With HSE06, we obtain for migration of the sodium interstitial in rutile TiO2 [P4_2/mnm] (charge state +1) an energy barrier for migration along [0 0 1] of 0.27 eV.
In experiments on CuBr (F-43m), the volume is 23.03 Å³/atom (diffraction). With r2SCAN, we obtain for γ-CuBr [F-43m] a volume per atom of 22.6 Å3/atom.
With r2SCAN, we obtain for Hf6C3O2N [C2/m] an absolute value of the nuclear quadrupole coupling constant of nitrogen of 0.413 MHz and a highest N NQR frequency of 0.336 MHz.
Calculations on ScMo2AlC2 [P63/mmc] with r2SCAN yield a wavelength of the reflectance dip of 480 nm and a reflectivity at the dip wavelength of 38 %.
As measured, BiTeI (P3m1) has a = 4.339 Å. Calculations on BiTeI [P3m1] with RPBE (remark: it relaxed far from the starting structure) yield a lattice parameter a of 4.495 angstrom and a c-axis length of 9.005 angstrom.
Calculations on MgBe2S3 (100) [Cmc2_1] with r2SCAN+rVV10 yield a surface energy σ of 0.67 J m-2.
With r2SCAN+U+rVV10, we obtain for MnZrI6 [P-31c] an unsigned on-site spin magnetic moment (Mn, w/ SOC) of 4.60 Bohr magnetons.
Calculations on ZrTa2C3 (010) [Immm] (outermost layer ZrTa2C3, subsurface ZrTa2C3) with r2SCAN yield an average surface stress (f_xx + f_yy)/2 (positive in tension) of 3.5 N/m.
Calculations on NdAsSe [P2_1/m] with r2SCAN+rVV10 yield a shear modulus G of 45 GPa and a Young modulus of 112 GPa.
Calculations on SrPt3Bi3 [P6_3/m] with r2SCAN+rVV10 yield a per-atom electron population of the occupied Pt(5d) states of 9.2, a platinum 5d band centre (filled states only, Fermi level at zero) of -3.12 eV, a per-atom electron population of the occupied Bi(6s) states of 1.9, a bismuth 6s band centre (filled states only, Fermi level at zero) of -11.03 eV, a per-atom electron population of the occupied Bi(6p) states of 3.2 and a bismuth 6p band centre (filled states only, Fermi level at zero) of -3.33 eV.
With r2SCAN+U, we obtain for BaFe4InO7 [P2_1] a shear modulus G of 38.4 GPa, a Young modulus of 104 GPa, a Poisson ratio of 0.36, a crystallographic density D_x of 5.59 g/cm³, a modulus of hydrostatic compression of 121 GPa and a universal anisotropic index of 0.43.
Calculations on a native sulfur interstitial (S_i) in RbNaS [P4/nmm] with r2SCAN+rVV10 with HSE06 band edges yield a PL FWHM (300 K, hole capture, initial charge -2) of 0.66 eV.
Calculations on RuIrGa2 [Fm-3m] with r2SCAN yield a reflectance at 450 nm of 45 %, a reflectance at 550 nm of 40 %, a reflectance at 633 nm of 35 % and a reflectance at 650 nm of 33 %.
With r2SCAN, we obtain for the (11-21) surface of Ta2Ge3Si [P3112] a surface energy σ of 1.69 J m-2.
With r2SCAN, we obtain for CaAuZn2Si [I4mm] a lattice parameter a of 4.125 angstrom, a c-axis length of 10.96 angstrom, a crystallographic density D_x of 7.048 g/cm³, a mean nearest-neighbour (NN) spacing of 2.602 angstrom, a smallest first-neighbour distance of calcium of 3.160 angstrom and a maximum distance from Ca to its first-shell neighbors of 3.536 angstrom.
Calculations on Ca3Cu9Ga2 [Immm] with r2SCAN yield a reflectance at 450 nm of 56 %, a reflectance at 550 nm of 60 %, a reflectance at 633 nm of 68 % and a reflectance at 650 nm of 69 %.
With r2SCAN+rVV10, we obtain for Ba3Sn2O7 [Cmmm] an electron band mass of 0.34 m_e.
With r2SCAN+rVV10, we obtain for C30H32N2O2S2Si2 [P-1] a mean atoms-in-molecules (AIM) charge on N of -1.26 e, a mean atoms-in-molecules (AIM) charge on Si of 2.96 e, a mean atoms-in-molecules (AIM) charge on C of -0.10 e, a mean atoms-in-molecules (AIM) charge on O of -1.16 e and a mean atoms-in-molecules (AIM) charge on S of 0.32 e.
Calculations on PON [Cc] with r2SCAN yield a distance to the convex hull of 24 meV per atom, a cohesive energy of 4.93 eV per atom and a crystallographic density D_x of 2.92 g/cm³.
Calculations on Rb2MgSnSe4 [I-42m] with r2SCAN+rVV10 yield a distance to the convex hull of 0.0 meV per atom, a cohesive energy of 3.40 eV per atom, a crystallographic density D_x of 4.44 g/cm³ and a formation energy with SOC of -1.181 eV per atom.
Calculations on the InAs(001)/TiSb2 interface with r2SCAN with HSE06 band edges (remark: this method failed its lab check) yield a Schottky barrier height for electrons of -0.41 eV and a Schottky barrier height for holes of 0.66 eV.
Calculations on ScCrNi4 [F-43m] with r2SCAN yield an optical dielectric constant (real part, 633 nm) of -8.0 and an imaginary permittivity ε″ at 633 nm of 19.
Calculations on the (11-20) surface of CoNiCu2 [P-6m2] (4.9 Å film) with HSE06 yield a calculated bandgap energy of 0.00 eV.
Calculations on TiPt8 [I4/mmm] with OFR2 (remark: doubtful: it includes the strain energy of another functional's geometry) yield a heat of formation of -0.47 eV per atom.
With r2SCAN+rVV10, we obtain for Na4HfTe4 [I-42m] a density-of-states mass of conduction electrons of 1.4 m_e, a CB effective density of states at 300 K of 4.1e+19 per cm³, an energy distance from the lowest conduction band to the next of 0.26 eV, a valence-band hole effective mass of 3.6 m_e, a hole DOS mass m_dh of 4.9 m_e and a valence band effective density of states N_v at 300 K of 2.8e+20 per cm³.
Calculations on ZrNi2Ge2 [I4/mmm] with r2SCAN-L yield an electronic DOS in a window of about ±0.4 eV centered on the Fermi energy of 0.652 states/eV per atom.
Calculations on Rb2NaCaF6 [Fm-3m] with r2SCAN yield a lowest zone-center optical phonon frequency (negative if imaginary) of -34.91 cm-1.
Calculations on MgFe2SbO6 [P1] with r2SCAN+U yield an elastic stiffness C11 of 286 GPa, an elastic stiffness C12 of 144 GPa, an elastic stiffness C13 of 115 GPa, an elastic stiffness C22 of 283 GPa, an elastic stiffness C23 of 105 GPa and an elastic stiffness C33 of 271 GPa.
With HSE06, we obtain for Mg2Cd5STe6 [R3m] (+1.2% isotropic strain within the (0001) plane) a lowest zone-center optical phonon frequency (negative if imaginary) of 18.10 cm-1.
Calculations on the (001) surface of RuPS [P21/c] (ending in P over S, from the bulk band edges) with HSE06 yield a surface ionization potential of 5.93 eV.
Calculations on C11H9F3RuS [P-1] with r2SCAN+rVV10 yield a m_e* (9° from [111]) of 5.0 m_e, an electron effective mass m* along a direction tilted 32° from the reciprocal axis a* of 17 m_e and a m_e* (15° from [11−1]) of 24 m_e.
With r2SCAN+rVV10, we obtain for C6H18Cl4P2Si [P2_1/c] an energy separation between the two highest valence bands of 0.00 eV.